Computed values

Y2CrO6 (Ccce); r²SCAN; crystallographic density D_x: 4.79 g/cm³; signed distance to the hull of all other phases (positive above): -13 meV atom⁻¹; cohesive energy E_c: 6.20 eV/atom
Sr2NiWO6 (No. 3); r2SCAN+U; crystallographic density D_x: 5.80 g/cm³; signed distance to the hull of all other phases (positive above): 266 meV atom⁻¹ [experimental value: Sr2NiWO6 (tetragonal double perovskite, I4/m): density 6.97 g/cm³ (powder, nanostructure, 292 K, X-ray density, nanocrystalline, 49 nm crystallites, XRD Rietveld refinement)]
BaPdF4 (I4/mcm); r²SCAN; bulk modulus K: 62 GPa
RuAl2 (No. 139), (110) surface, d_slab = 8.9 Å; GGA-PBE; E_surf: 1.72 J m⁻²
LiZnP (F-43m), -0.5% uniaxial strain along [001]; GGA-PBEsol; computed minimum direct band gap: 1.595 eV
W2PtAl5 (No. 123); GGA-PBEsol; near-Fermi-level density of states (DOS, window half-width ≈ 0.2 eV): 0.532 states/eV per atom
NbFeAs (F-43m); GGA-PBEsol; bulk modulus K: 209 GPa
NbIO6 (No. 14); HSE; computed minimum vertical gap between the valence and conduction bands: 3.16 eV
rock-salt PaP; r²SCAN; cell volume per atom: 22.1 A^3/atom
LiTlPdF6 (No. 149); r²SCAN; net spin moment: 0.00 μ_B/atom
Li2CaGeO4 (I-42m), +3% biaxial strain in the (001) plane; PET-OMat-S (machine-learned potential); cell volume per atom: 11.4 A^3/atom [experimental value: unstrained Li2CaGeO4 (I-42m): volume 10.89 Å³/atom (diffraction)]
Mo3Al5 (No. 123); PET-OMat-S (machine-learned potential); cell volume per atom: 15.3 A^3/atom
BaTlH3 (Pm-3m); HSE06 with spin-orbit coupling; HSE06 band gap including spin–orbit coupling: 0.00 eV; HSE06 topological band gap: 0.00 eV
RbKSn4 (No. 216); r²SCAN; crystallographic density D_x: 5.21 g/cm³; signed distance to the hull of all other phases (positive above): 92 meV atom⁻¹; cohesive energy E_c: 2.62 eV/atom; density of states at the Fermi level: 0.45 per eV per atom
NdCo4B4 (No. 86); GGA-PBE; crystallographic density D_x: 7.43 g/cm³; signed distance to the hull of all other phases (positive above): -12 meV atom⁻¹; density of states at the Fermi level: 0.46 per eV per atom
MgSiTe3 (C2/m); r2SCAN+rVV10; formation energy from the elements: -0.40 eV/atom